Simulation summary

EAM (force field) predicts that FePdCu2 (space group #99) has a wavenumber of the lowest-lying optical phonon at the Brillouin zone centre (negative if imaginary) of 116.7 cm^-1.
HSE06 predicts that SrAuSn3 (space group #107) (remark: doubtful: it includes the strain energy of another functional's geometry) has a formation energy of -0.4 eV per atom.
r²SCAN predicts that the (101) surface of α-AgSbS2 (space group C2/c) (ending in half a plane of Ag over S) has a surface energy γ of 0.2 J/m².
r²SCAN predicts that the (211) surface of GaAlSb2 (space group P-4m2) has a surface energy γ of 0.7 J/m².
r²SCAN+rVV10 gives PbO (space group Fmm2) a computed SOC-corrected minimum direct gap of 2.32 eV. Experiment gives PbO (P4/nmm) a smallest direct gap of 2.84 eV (300 K, optical absorption).
r²SCAN predicts that strontium zirconium oxide (SrZrO3) (space group #127) has an effective LO phonon energy ħω_LO of 62 meV.
r²SCAN+rVV10 gives elemental selenium (Se) (space group #19) an average QTAIM atomic volume of Se of 31.2 Å3.
r²SCAN+rVV10 and r²SCAN gives ordered W0.75Mo0.25TeSe (space group #156) a Fröhlich electron-phonon coupling parameter for holes of 0.059, a polaron binding energy Ep (holes) of 1.7 meV and a hole-polaron mass m_pol of 0.83 m_e.
r²SCAN gives Ca3Cu2O5 (space group Immm) (at 300 K) a κL along a of 7.4 W/m-K, a κL,b of 9.3 W/m-K and a κL along c of 6.6 W/m-K.
r²SCAN+SOC predicts that Ca4SbAsO (space group #107) has an equilibrium electron-hole pair density of the undoped crystal at 900 K of 7.9e+15 cm⁻³.
r²SCAN predicts that Sc3GaO6 (space group #36) has an elastic modulus c11 of 347 GPa, an elastic modulus c12 of 79.9 GPa, an elastic modulus c13 of 98.4 GPa, an elastic modulus c22 of 293 GPa, an elastic modulus c23 of 91.7 GPa and an elastic modulus c33 of 400 GPa.
r²SCAN predicts that Ni2Pt4Cu5 (space group #10) has an intraband plasma frequency of 4.04 eV, a Fermi-surface rms average of vF of 3.60 ×10⁵ m/s, a resistivity–mean free path product (ρλ) of 12.0 ×10⁻¹⁶ Ω m², a minimum unscreened plasma frequency of 2.16 eV, a largest principal plasma frequency of 5.82 eV and a ρ × λ (best axis) of 6.07 ×10⁻¹⁶ Ω m².